Computed values

According to RPA@r²SCAN, Li4Cu in I4/mmm has an E_f of 0.02 eV atom⁻¹.
According to HSE06 with spin-orbit coupling where it matters, at 300 K, tetragonal cadmium silicon phosphide (CdSiP2) in I-42d has a HSE06 hole DOS mass of 0.42 m0.
According to r²SCAN+rVV10 shifted to the HSE06 gap, ScSbSe3 in P21/m has a refractive index at 589 nm nearly normal to the ab plane of 3.36, a n (λ = 589 nm, E at 3° to a) of 3.83 and a b-axis refractive index at 589 nm of 3.95.
According to r²SCAN+SOC, n-type carriers in hexagonal Ca3Rh(CN)3 in P6_3/m (remark: The undoped crystal's own electrons and holes change the coefficient by 10 μV/K or more up to 10¹⁹ per cm³ at 900 K, and the second set's often at heavier doping and lower temperature too. Those values hang on the gap, and on giving electrons and holes the same relaxation time. r2SCAN usually makes a gap too narrow. HSE06 gives these bands a gap of 1.29 eV) has a Seebeck coefficient S at T = 600 K and doping concentration 1e+18 cm⁻³ of -558 uV/K, a Seebeck coefficient S at T = 600 K and doping concentration 1e+19 cm⁻³ of -365 uV/K, a Seebeck coefficient S at T = 600 K and doping concentration 1e+20 cm⁻³ of -180 uV/K and a Seebeck coefficient S at T = 600 K and doping concentration 1e+21 cm⁻³ of -54 uV/K.
According to r2SCAN, hexagonal LaCuSi in P-6m2 has an E_f of -0.66 eV atom⁻¹.
At the PBEsol level, CaLaCu4 in Imm2 (on the lattice of CaLaAu4) shows a computed bandgap energy of 0.00 eV.
According to rVV10, orthorhombic Mn3Al2Sn in Cmmm has an average volume per atom of 14.5 Å^3/atom.
At the PET-MAD-S 1.6+D3(BJ) (machine-learned potential) level, triclinic C26H26Br2N2S3 in P-1 shows an average volume per atom of 10.8 Å^3/atom. When it is measured, the volume is 11.26 Å³/atom (298 K, diffraction).
According to r2SCAN, tetragonal MoPt6Zn in P4/mmm has a mean net atomic charge of Mo from Bader analysis of 1.32 e, a mean net atomic charge of Pt from Bader analysis of -0.35 e and a mean net atomic charge of Zn from Bader analysis of 0.76 e.
At the r²SCAN+rVV10 level, triclinic C12H12N2O2S2 in P-1 shows an E_hull of 200 meV/atom, an atomization energy per atom of 4.89 eV atom⁻¹ and a crystal density of 1.59 g/cm³.
At the r²SCAN+rVV10 level, tetragonal Ba4AlP4 in P4_2/nmc shows a N(EF) of 0.78 per eV per atom.
According to r2SCAN, tetragonal MgCuSi in P4/nmm has an interband part of Im ε(ω) at a photon energy of 3 eV of 25 and an interband part of Im ε(ω) at a photon energy of 5 eV of 6.4.
At the HSE06 level, triclinic ordered Cd0.625Hg0.375Se0.75Te0.25 in P1 shows a computed widest gap in the density of states around EF of 0.697 eV and a computed HOMO-LUMO gap of 0.697 eV.
According to r²SCAN+rVV10, bcc Nb (100) on top of tetragonal HfSiS (001) has a W_sep of 2.11 J m-2, a minimum interfacial distance of 2.41 Å and a work function difference (Nb minus HfSiS) of -1.13 eV.
At the r2SCAN level, monoclinic YSnF7 in P2_1 (remark: signs depend on the cell's orientation) shows an electronic part of the linear electro-optic coefficient r32 of 0.07 pm/V, an electronic part of the linear electro-optic coefficient r22 of -0.10 pm/V, an electronic part of the linear electro-optic coefficient r43 of 0.07 pm/V, an electronic part of the linear electro-optic coefficient r52 of 0.04 pm/V, an electronic part of the linear electro-optic coefficient r12 of 0.02 pm/V and an electronic part of the linear electro-optic coefficient r61 of 0.02 pm/V.
At the HSE06 level, Rb2GeS3 in C2/m shows a computed smallest direct band-gap energy Eg,dir of 3.51 eV, a crystal density of 2.95 g/cm³ and a formation energy ΔEcp relative to the most competing phases of -31 meV/atom.
At the r2SCAN level, orthorhombic ordered In0.5Al0.5P0.75Sb0.25 in Pmm2 shows a crystal density of 4.126 g/cm³, a nearest-neighbor distance averaged over all atoms of 2.494 Å, a length of lattice vector a of 4.121 Å, a lattice constant b of 4.152 Å, a cell length c of 11.72 Å and an average distance from the Sb site to its 4 nearest neighbors of 2.685 Å.
According to r2SCAN, rhombohedral RuPt2Au in R-3m has a N(EF) including spin-orbit coupling of 1.02 per eV per atom.
According to r2SCAN, hexagonal Zr3RuRh2Ga3 in P-62m has a Ga quadrupolar coupling constant CQ (absolute value) of 20.3 MHz and a max. NQR freq. (Ga) of 10.3 MHz.
At the r2SCAN level, trigonal Ni2In3 in P-3m1 (calculated at 600 K) (remark: metallic, and in good metals electrons carry most of the heat; by r2SCAN, their part is 100 W/(m K) at 300 K; the lattice part leaves out scattering by electrons, so may be too high) shows a phonon thermal conductivity along the a axis of 1.5 W m-1 K-1, a lattice thermal conductivity κl in the b direction of 1.5 W m-1 K-1 and a phonon thermal conductivity parallel to c of 2.1 W m-1 K-1.
According to PBEsol, monoclinic Cu2CdSnSe3S in Cm has a G_VRH of 22.40 GPa, an aggregate Young's modulus Y (VRH) of 60.31 GPa, a highest zone-center phonon frequency of the computed cell of 305.0 cm-1, a Cu2CdSnSe4–Cu2CdSnS4 mixing energy (I-42m endmembers as reference) of 1.558 meV/atom, a νH of 0.346 and a polycrystalline longitudinal sound velocity of 4.114 km/s.
At the r²SCAN+U level, rhombohedral La2CoGeO6 in R-3 shows a La 5d electron count per atom (filled states) of 1.1, a lanthanum 5d band centre (filled states only, valence band top at zero) of -3.22 eV, a La 4f electron count per atom (filled states) of 0.2, a lanthanum 4f band centre (filled states only, valence band top at zero) of -2.37 eV, a Co 3d electron count per atom (filled states) of 7.2 and a cobalt 3d band centre (filled states only, valence band top at zero) of -2.53 eV.
At the r²SCAN+rVV10 level, orthorhombic Ru2SiO7 in C222_1 shows a site magnetic moment (max.) of 1.15 μB and a spontaneous magnetization of 0.00 T.
According to r²SCAN+SOC, hole carriers in orthorhombic In2GeS4 in Pnma (remark: The undoped crystal's own electrons and holes change the coefficient by 10 μV/K or more up to 10¹⁸ per cm³ at 900 K, and the second set's often at heavier doping and lower temperature too. Those values hang on the gap, and on giving electrons and holes the same relaxation time. r2SCAN usually makes a gap too narrow. HSE06 gives these bands a gap of 1.30 eV) has a peak τ-scaled power factor σS²/τ at 300 K under the constraint abs(S) ≥ 100 μV K⁻¹ of 5.6 ×10¹⁰ W/(m K² s).
According to r²SCAN shifted to the HSE06 gap, monoclinic Ca2MgMoO6 in C2/m has a b-axis refractive index at 589 nm of 2.26, a principal refractive index at 589 nm (axis inclined 3° to c) of 2.26 and a refractive index at 589 nm nearly parallel to a* of 2.29.
At the r2SCAN level, monoclinic AgMoO3F in P2_1/m shows a rigidity modulus of 15.9 GPa, a Young modulus of 44.4 GPa, a Poisson's ratio of 0.40, a crystal density of 5.32 g/cm³, a hydrostatic bulk modulus of 63.9 GPa and a universal anisotropy index A^U of 12.
According to r²SCAN+rVV10 with HSE06 band edges, a tetragonal Cu2HgGeS4 (001)/rhombohedral LaCuO2 (01-12) heterostructure has a valence band offset Ev(Cu2HgGeS4) − Ev(LaCuO2) of 0.50 eV and a conduction band offset Ec(Cu2HgGeS4) − Ec(LaCuO2) of -2.24 eV.
At the r2SCAN level, hexagonal SrNi2Pt3 in P6/mmm shows a free-carrier plasma frequency of 3.57 eV, an RMS Fermi velocity of 3.81 ×10⁵ m/s, a ρ0λ product of 16.0 ×10⁻¹⁶ Ω m², a ħω_p,min of 2.91 eV, a largest intraband plasma frequency of 3.85 eV and a ρλ product along the best axis of 14.4 ×10⁻¹⁶ Ω m².
According to HSE06, rhombohedral Y3Hf3TaN8 in R-3m has a computed bandgap energy of 0.00 eV.
According to r²SCAN with HSE06 band edges, F at the O position (F_O) in hexagonal K2ZrSi3O9 in P6_3/m (12i site at (0.02, 0.76, 0.62), under the growth conditions most favorable for the defect) has a formation energy with the Fermi level at midgap of 0.02 eV.
According to r²SCAN+U, triclinic Co3(SeO3)3·H2O in P-1 has a TCW of -38 K.
According to SCAN+rVV10, tetragonal CoNiCu in P4mm (remark: doubtful: it includes the strain energy of another functional's geometry) has an E_f of 0.08 eV atom⁻¹.